Calculated properties

With a Pourbaix diagram (r²SCAN, with tabulated energies of ions and oxides), we obtain for BaCd2O3 (P-3m1) (pH: 7) a driving force to decompose in water at pH 7 and 1.23 V of 0.63 eV per atom, a share of its atoms other than O and H that dissolve or leave as gas at pH 7 and 1.23 V of 100 % and a volume of the solids with oxygen that it turns into at pH 7 and 1.23 V, over its own of 0.0. Calculations on BaAuO2 (P4/mmm) (pH: 7) with a Pourbaix diagram (r²SCAN, with tabulated energies of ions and oxides) yield a driving force to decompose in water at pH 7 and 1.23 V of 0.59 eV per atom, a share of its atoms other than O and H that dissolve or leave as gas at pH 7 and 1.23 V of 50 % and a volume of the solids with oxygen that it turns into at pH 7 and 1.23 V, over its own of 0.0.